Calculations on NiCu4Ga (C2/m) with DFT-r2SCAN yield an elastic constant (C46) of 4.1 GPa.

With r2SCAN+U+rVV10, we obtain for C3H7MnNO7 (P212121) a largest spin moment within a sphere of 4.24 μB, a mean spin splitting in the top 1 eV of filled states of 0.007 eV, a mean spin splitting in the bottom 1 eV of empty states of 0.008 eV and a best other order less best altermagnet of 0.5 meV per magnetic atom.

Calculations on cubic CaSiO3 perovskite (Pm-3m) (-1% uniaxial strain along [001]) with MACE-MPA-0+D3(BJ) (machine-learned potential) yield a lowest optical phonon at the zone centre (negative if imaginary) of 239.2 cm⁻¹.

Calculations on Cr9Ru4 (R-3m) with DFT-r2SCAN yield an electrons per atom (filled shells, Cr 3d) of 5.1, a band centre from the Fermi level (filled shells, Cr 3d) of -2.19 eV, an electrons per atom (filled shells, Ru 4d) of 7.2 and a band centre from the Fermi level (filled shells, Ru 4d) of -2.92 eV.

With DFT-r2SCAN, we obtain for Y2Rh3PdGe4 (P-4m2) a width of hyperbolic range of 0.00 eV and a mean interband ε2 from 800 to 2500 nm of 43.

Calculations on GaAl2N3 (Imm2) with r2SCAN+SOC yield a computed smallest direct gap of 3.818 eV. When GaAl2N3 (alloy, P63mc) is measured, the band gap is 4.87 eV (film, optical transmittance and reflectance).

With DFT-r2SCAN, we obtain for Rb2PbHf3O8 (R3m) a nearest neighbours (Hf–O) of 2.02 Å, a nearest neighbours (Pb–O) of 2.22 Å and a nearest neighbours (Rb–O) of 2.68 Å.

With r2SCAN+U, we obtain for Cs2Np2(PO4)F7 (P21/c) an energy above hull of 0.0 meV/atom and a density of 6.10 g/cm³.